formula, symmetry, method, volume [Å³ per atom], experiment
cubic Li2RhAl, "F-43m, cubic", DFT-LDA, 12.8, volume 13.57 Å³/atom (diffraction)
1H-CaAlSi, P-6m2, BEEF-vdW, 22.4, -
orthorhombic YGeBi, "Cmcm, orthorhombic", r2SCAN+rVV10, 25.3, -
Ni2BeSi2, P3m1, r2SCAN meta-GGA, 11.3, -